Simulation summary

compound; symmetry; case; experiment; theory; remark; result
Ca2NiSbO6; P21/m; -; -; r2SCAN+U; -; "partial DOS of Ca 3d states at E_F per eV and Ca atom 0.005; partial DOS of Ni 3d states at E_F per eV and Ni atom 0.090; partial DOS of Sb 5s states at E_F per eV and Sb atom 0.001; partial DOS of Sb 5p states at E_F per eV and Sb atom 0.002; partial DOS of O 2p states at E_F per eV and O atom 0.060"
MnPd5Pt2; Pbam; -; -; r²SCAN; -; "partial DOS of Mn 3d states at E_F per eV and Mn atom 0.21; partial DOS of Pd 4d states at E_F per eV and Pd atom 1.24; partial DOS of Pt 5d states at E_F per eV and Pt atom 1.37"
VRhIrPt; Pmmm; -; -; r²SCAN; -; "T_C 290 K; T_MF 351 K; T_CW 351 K; spin wave (SW) bandwidth W_SW 554 meV"
IrCuGa4; I422; -; -; GGA-PBEsol; -; resistivity ρ at 300 K 29.4 μΩ-cm
ThCr2Si2-type GdIr2Si2; -; +1% biaxial strain parallel to (001); -; PET-OMat-S (machine-learned potential); -; cell volume per atom 17.1 Å³ per atom
I4/mmm TiH2(101) on P63/mmc PtSb(10-10); -; -; -; r2SCAN+rVV10; -; "ideal work of separation (W_sep) 1.04 J/m²; closest atomic contact across the interface 2.38 angstrom; contact potential difference Φ(TiH2) − Φ(PtSb) -0.48 eV"
Y2CoC (001); Immm; outermost layer Y, subsurface CoC; -; r2SCAN+rVV10; -; workfunction 3.47 eV
CdGaPSe; R3m; -; -; GAM; -; "reciprocal of the direction-averaged inverse hole effective mass 0.183 m_e; G_VRH 29.35 GPa; E_Hill 74.19 GPa; elastic modulus C11 93.07 GPa; elastic modulus C12 29.37 GPa"
Be3Hg3S4Se2; P3m1; -; -; B3PW91; -; calculated E_g^dir 0.891 eV
C10H16N2O9S3; P-1; -; -; r2SCAN+rVV10; -; "energy above the ground-state hull 245 meV per atom; cohesive energy (E_coh) 4.45 eV per atom; theoretical density 1.81 g/cc"
ZrSnBi (001); P4/nmm; outermost layer Bi, subsurface Zr; -; r2SCAN+rVV10; -; half the trace of the surface stress tensor (tensile positive) 0.2 N/m
Sr8Sb4SeS; I-4; (100) surface, another cut; -; r2SCAN+rVV10; may be polar; surface energy per unit area 0.88 J/m²
Ba2PtS3; Immm; -; -; r2SCAN+rVV10; -; "imaginary part of the interband dielectric function at 0.5 eV 0.49; imaginary part of the interband dielectric function at 0.75 eV 0.22; imaginary part of the interband dielectric function at 1 eV 0.63; imaginary part of the interband dielectric function at 1.25 eV 1.3; imaginary part of the interband dielectric function at 1.5 eV 3.3; imaginary part of the interband dielectric function at 2 eV 1.9"
NaPtO(SO4); C2/c; -; -; r²SCAN; -; energy offset ΔE to the next same-spin valence band 0.00 eV
RbTi2Cl7; P21/m; -; -; r2SCAN+U+rVV10; -; "energy above the ground-state hull 0.0 meV per atom; theoretical density 2.80 g/cc"
TiNbZn2; P4/mmm; -2% strain applied along the [100] axis; -; r²SCAN; -; cell volume per atom 15.4 Å³ per atom
CoPdF6; R-3; -; -; r2SCAN+U; -; "effective valence band density of states (300 K) 1.6e+21 cm⁻³; energy offset ΔE to the next same-spin valence band 0.00 eV; energy distance to the opposite-spin VBM 0.62 eV"
CaSnS2F; P4/nmm; -; -; r2SCAN with spin–orbit coupling; The undoped crystal's own electrons and holes change the coefficient by 10 μV/K or more up to 10²¹ per cm³ at 300 K, up to 10²¹ at 600 K and up to 10²¹ at 900 K, and the second set's often at heavier doping and lower temperature too. Those values, of which some even have their sign reversed, hang on the overlap, and on giving electrons and holes the same relaxation time. r2SCAN can close a real gap; "n_i at 300 K 4.8e+21 cm⁻³; n_i at 600 K 4.8e+21 cm⁻³; n_i at 900 K 4.8e+21 cm⁻³"
Ba3Pt2In3; Cmcm; -; -; r²SCAN; -; calculated band gap with SOC 0.00 eV
IrIn6Sb2; P-62m; -; -; r2SCAN+rVV10; -; formation energy from the elements -0.10 eV per atom
LiLuO2; R-3m; -; -; DD-RSH-CAM with spin-orbit coupling; -; calculated band gap 7.78 eV
Nb5Ge3; I4/mcm; (110) surface, ending in 2 Nb over Ge; -; r²SCAN; -; workfunction 3.82 eV
zeolite ABW-type LiZnAsO4·H2O; -; -; -; r²SCAN; -; "d_NN(H–O) 0.97 angstrom; d_NN(As–O) 1.68 angstrom; d_NN(Li–O) 1.91 angstrom; d_NN(Zn–O) 1.92 angstrom"
TiNbMn2; Fm-3m; double counting: fixed, bands: r2scan, kelvin: 600; -; r2SCAN+DMFT at 600 K with a fixed double counting; -; proportion of states on the magnetic ions at the poorer edge of the DMFT band gap, defined as 0 if the gap is absent or set by a broad band 0.00 %
Zr3Bi2Te; Cmcm; -; -; r²SCAN; -; "real part of the relative permittivity at 633 nm 6.1; imaginary part of the dielectric function at 633 nm 22"
Na2InGaTe4; I-4; -; -; r2SCAN+rVV10; -; "valence-band hole effective mass within the ab plane 0.88 m_e; effective hole mass along the crystallographic c axis 0.34 m_e"
MgCdPb2P4; I-4; -; -; r²SCAN; -; min. optical phonon freq. at Γ (imag. as negative) 55.80 cm-1
L12 CoPt3; -; -; volume = 14.06 Å³/atom (diffraction); r²SCAN; doubtful: the run may have ended in a false, metastable or unconverged electronic or spin state; cell volume per atom 14.4 Å³ per atom
NaAlTe2; I-42d; -; -; HSE06+D3; -; cell volume per atom 30.7 Å³ per atom
a-Hf–O–N (37.4 at.% Hf, 38.2 at.% O and 24.4 at.% N); -; -; -; r2SCAN+rVV10; a learned potential made the glass; "mean Z*_Hf 4.90 e; mean Z*_N -3.30 e; mean Z*_O -2.70 e"
a-Sc2O3; -; Cl_{i} defect; -; HSE; "this method missed its lab check; a learned potential made the glass"; 1σ site-to-site variation in the vertical trap level above E_V, charge state change 0 to -1 0.29 eV
HfRh3Zn2; P-3m1; -; -; r²SCAN; -; "λ_ep 0.14; Σλ_ν/λ for the three lowest phonon branches (ν = 1–3) 30 %; critical temperature for superconductivity 0.00 K; T_c^aniso 0.00 K; phonon-enhanced Sommerfeld coefficient 4.9 mJ/(K² mol of formula units); density of states at the Fermi level for both spins 0.30 per eV per atom"